First-principles data

1. RbBiSiS4 (P21/c): r2SCAN+rVV10 K_0 24 GPa
2. ZrNb5C4 (C2/m): DFT (r2SCAN) K_0 230 GPa
3. Ni3CuAl4 (P4/mmm): DFT (r2SCAN) K_0 166 GPa
4. SnP2N4 (Cmm2): DFT (r2SCAN) K_0 80 GPa
5. KNa2SbO4 (I-42m): PET-OMAD-S (machine-learned potential) K_0 36 GPa
6. Ca2Ga3Si (Cm): DFT-PBEsol K_0 57 GPa
7. Zr3PdZn8 (R3m): DFT (r2SCAN) K_0 121 GPa
8. ScTi3S6 (P-1): DFT (r2SCAN) K_0 66 GPa
9. Fe3Pt7 (C2/m): DFT (r2SCAN) K_0 234 GPa
10. Fe2Co2PtNi (P6mm), 1/1 SL: PET-OMat-S (machine-learned potential) K_0 137 GPa
11. Ta2Nb2SiP7 (P1): PET-OMat-S (machine-learned potential) K_0 134 GPa
12. CaMo2O4 (Pmmn): r2SCAN+U K_0 110 GPa
13. Nd2Co15Ga2 (R-3m): DFT (r2SCAN) K_0 153 GPa
14. La3P2Te (P-3m1): r2SCAN+rVV10 K_0 72 GPa
15. Sb4S4I3Cl (Cm): PET-OMat-S+D3(BJ) (machine-learned potential) K_0 23 GPa
16. Mn2CoPd9 (P4/mmm): DFT (r2SCAN) K_0 167 GPa
17. rutile GeO2 (P42/mnm): AM05 K_0 224 GPa; vs experiment: bulk modulus 265 GPa (rutile type, K' fixed at 4, high-pressure X-ray diffraction)
18. BaScPt2Ga2 (P-3m1): DFT (r2SCAN) K_0 83 GPa
19. Fe2Co2Pd (I4/mmm): PET-OMat-S (machine-learned potential) K_0 169 GPa
20. LaTlSeTe (R3m): AM05 K_0 33 GPa
21. V4C2SnGe (P-6m2): MACE-MPA-0 (machine-learned potential) K_0 161 GPa
22. PtFe (R-3m): EAM (force field) K_0 205 GPa; vs experiment: PtFe (P4/mmm): bulk modulus 208.1 GPa (293 K, electromagnetic acoustic resonance)
23. KCaIrH6 (F-43m): MACE-MPA-0 (machine-learned potential) K_0 43 GPa
24. Tb3Rh3Ga8 (Immm): DFT (r2SCAN) K_0 105 GPa